Task: estimate the a hybrid's calculation of manganese's light (HSE06 ΔSCF on r2SCAN+U's structure, scaled to measurement) result for KZnPO$_{4}$ [#4].
Answer: energy of Mn²⁺'s emission 2.395 eV

Task: estimate the a hybrid's calculation of manganese's light (HSE06 ΔSCF on r2SCAN+U's structure, scaled to measurement) result for ZnZrNb2O8 [P2].
Answer: energy of Mn²⁺'s emission 1.912 eV

Task: estimate the a hybrid's calculation of manganese's light (HSE06 ΔSCF on r2SCAN+U's structure, scaled to measurement) result for corundum-type Mg$_{4}$Nb$_{2}$O$_{9}$.
Answer: energy of Mn²⁺'s emission 1.821 eV

Q: What does a hybrid's calculation of manganese's light (HSE06 ΔSCF on r2SCAN+U's structure, scaled to measurement) give for SrMgB$_{2}$O$_{5}$ [#14]?
A: The energy of Mn²⁺'s emission is 1.44 eV.